First-principles data

compound  space group  case  method  remark  result  lab value
cubic Zn22Hf  Fd-3m, #227  -  r2SCAN  -  shear elastic modulus 52.7 GPa; modulus of elasticity in tension 134 GPa; Poisson's ratio 0.27; calculated density 8.01 g/cm^3; modulus of hydrostatic compression 97.6 GPa; universal anisotropic index 0.06  -
monoclinic Al4Mn13Sb2Si2O28  C2/m, #12  -  r²SCAN+U  -  compression modulus 143 GPa  -
tetragonal Mg3La2Sr  P4/mmm, #123  -  r2SCAN  -  interband ε2 at 3 eV 8.7; interband ε2 at 5 eV 3.4  -
Ag2SnAsSe4  P1  neutral Se vacancy (next to 3 Ag, 2 As and 1 Sn), 32-atom cell  r2SCAN  -  average DOS within approximately ±0.4 eV of the Fermi level 0.271 states/eV per atom  -
triclinic C15H15N3S  P-1, #2  -  r²SCAN+rVV10  -  distance to the convex hull 196 meV/atom; cohesive energy 4.95 eV/atom; calculated density 1.40 g/cm^3  -
monoclinic Ir2Y6O(001)  P21/c, #14  O termination above 2 Y and, on the other side, 2 Y termination above YIr  r2SCAN  -  average surface energy 1.00 J m⁻²; mean tensile surface stress averaged over in-plane directions 0.1 N/m  -
Mg2Zn2Ga3  C2/m  -  r2SCAN  -  intraband plasma frequency 7.95 eV; root-mean-square Fermi velocity 11.7 ×10⁵ m/s; resistivity–mean free path product (ρλ) 9.53 ×10⁻¹⁶ Ω m²; ωp,min 5.81 eV; maximum plasma frequency 8.91 eV; ρλ product along the best axis 7.70 ×10⁻¹⁶ Ω m²  -
rhombohedral WNa3O3F3  R3, #146  +2.4% uniaxial strain along [0001]  LDA  -  V/N 12.7 Å³/atom  -
In2VO5  Cmcm  -  r²SCAN+U  -  ΔHf -2.04 eV/atom  -
AsP  C2/m  -  HSE06  -  calculated Eg^dir 0.58 eV; calculated Eg^SOC 0.25 eV; calculated lowest direct bandgap including spin-orbit interaction 0.57 eV  AsP (alloy, Cmce): band gap 0.23 eV (FTIR absorption)
melt-quenched amorphous Se0.81S0.14Ga0.05  -  -  r²SCAN+rVV10  a learned potential made the glass  mass density (ρ) 3.976 g/cm^3; modulus of elasticity in tension 12.117 GPa; average coordination number 2.130; mean bond length ⟨d⟩ 2.333 angstrom; energy of formation 0.020 eV/atom  -
orthorhombic RuTaTe4  Pmn21, #31  -  r²SCAN+rVV10  -  Ru 4d electron count per atom (filled states) 7.4; Ru 4d-band center vs. EF (occupied states) -2.51 eV; Ta 5d electron count per atom (filled states) 4.0; Ta 5d-band center vs. EF (occupied states) -2.65 eV; Te 5s electron count per atom (filled states) 1.8; Te 5s-band center vs. EF (occupied states) -11.41 eV  -
CdZnSb2  P21/c  -  Boltzmann equation in r²SCAN  -  direction-averaged lattice contribution to the thermal conductivity at 300 K from Boltzmann transport theory at the r2SCAN level 1.17 W/m·K; lowest directional κL at 300 K (r2SCAN, phonon BTE) 1.00 W/m·K; κL anisotropy (max/min) at 300 K from the r²SCAN phonon BTE 1.33; mean relative phonon linewidth at 300 K (BTE, r2SCAN) 5.49 %; off-diagonal fraction κOD/κL at 300 K (BTE, r2SCAN) 12.64 %  -
monoclinic Fe5Mo  C2/m, #12  on the lattice of MoCr5  r2SCAN  doubtful; without LO-TO splitting  highest Γ-point phonon frequency 312 cm-1  -
orthorhombic ZnAuZr2  Amm2, #38  -  r2SCAN  -  avg. Bader charge (Zr) 1.33 e; avg. Bader charge (Au) -1.76 e; avg. Bader charge (Zn) -0.90 e  -
orthorhombic indium trifluoride (InF3)  Cmcm, #63  -  r2SCAN  -  electron DOS effective mass 0.53 m0; effective density of states for electrons at T = 300 K 9.6e+18 cm^-3; splitting between the lowest and second-lowest conduction bands 2.17 eV; mh* 3.4 m0; hole DOS effective mass 9.1 m0; effective density of states in the valence band at 300 K 6.8e+20 cm^-3  -
Ca2YAg  P4mm  (110) surface, 12.9 Å film  HSE06  -  work function 2.96 eV  -
orthorhombic TiNiSi  Pnma  -1% uniaxial strain along [100]  OFR2  -  average DOS within approximately ±0.4 eV of the Fermi level 0.524 states/eV per atom  -
MoWSi2C4  P3m1  -  r2SCAN  without LO-TO splitting  highest Γ-point phonon frequency 819 cm-1  -
trigonal Ga6Zr10C  P-31m, #162  -  r2SCAN  -  ħΩ_p 2.3 eV; root mean square electron velocity on the Fermi surface 0.23 ×10⁶ m/s; Fermi-level density of states g(EF) summed over spin 0.75 per eV per atom; electron-phonon coupling strength 0.67; electron-phonon coupling parameter for transport 0.72; phonon energy at which the cumulative transport electron-phonon coupling reaches half its total 15 meV  -
hexagonal gallium mononitride  -  Ge_Ga–S_N complex  HSE06  at or just beyond a band edge in HSE06  (+2/0) level relative to the valence band maximum 3.20 eV; (+2/0) level's depth below the conduction band minimum 0.00 eV  -
tetragonal ZnCdHg2S4  I-42m, #121  La_Hg defect, in the growth that favours it most  r²SCAN with HSE06 band edges  -  ΔEf(q = +1) with the Fermi energy at the VBM 0.20 eV; ΔEf(q = 0) with the Fermi energy at the VBM 1.56 eV  -
paramelaconite (Cu4O3)  -  -2.4% biaxial strain in the (110) plane  PBEsol  doubtful  strain energy per atom 4.184 meV/atom; average in-plane stress (σxx + σyy)/2 (tensile > 0) -2.346 GPa  -
orthorhombic SnScAgSeS2  Cmcm, #63  -  r2SCAN  -  S quadrupolar coupling magnitude 13.8 MHz; S NQR frequency ν_NQR (highest line) 6.93 MHz  -
Sr2MnPt4Si3  P-4m2  -  r2SCAN  -  calculated bandgap 0.00 eV  -
tetragonal In5AgLa(001)  P4/mmm, #123  LaIn termination above 2 In  r2SCAN  -  work function 2.72 eV  -
NiPdTaTe3  P21/m  -  r²SCAN+rVV10  -  unscreened Drude ħω_p 2.18 eV; minimum unscreened plasma energy over polarizations 0.70 eV; ħω of the lowest plasmon 17.39 eV; opaque-surface solar absorptance α_sol 58 %; luminous transmittance T_lum for a 10 nm thin film 33 %; spectral extent of optical hyperbolicity 0.00 eV  -
triclinic Ag6Au2Mn  P-1, #2  +1% uniaxial strain along [100]  r2SCAN  -  average DOS within approximately ±0.2 eV of the Fermi level 0.300 states/eV per atom; spin polarization ratio near the Fermi energy -13.57 %; maximum site-projected spin moment 4.137 μB  -
1L-ZrSe3 on a Nb2CS2 electrode  -  -  r²SCAN+rVV10  -  work per unit area to rigidly separate the interface 0.330 J m⁻²; interface distance d 3.32 angstrom; WF of the contact 5.61 eV; vacuum level with the sheet relative to that without it -0.199 eV  -
rhombohedral Au2Ag3Mg  R32, #155  -  r2SCAN  -  Ag 4d electron count per atom (filled states) 9.9; Ag 4d-band center vs. EF (occupied states) -4.89 eV; Au 5d electron count per atom (filled states) 9.8; Au 5d-band center vs. EF (occupied states) -4.56 eV  -
delta-manganese(II) orthogermanate(010)  -  O termination above Mn, from the bulk band edges  r²SCAN+U  -  surface IP 4.81 eV  -
tetragonal ScBaS2F  P4/mmm, #123  CB electrons  r²SCAN with spin–orbit coupling  -  Seebeck coefficient α for a doping density of 1e+18/cm³ at 900 K -584 μV K⁻¹; Seebeck coefficient α for a doping density of 1e+19/cm³ at 900 K -387 μV K⁻¹; Seebeck coefficient α for a doping density of 1e+20/cm³ at 900 K -201 μV K⁻¹; Seebeck coefficient α for a doping density of 1e+21/cm³ at 900 K -68 μV K⁻¹  -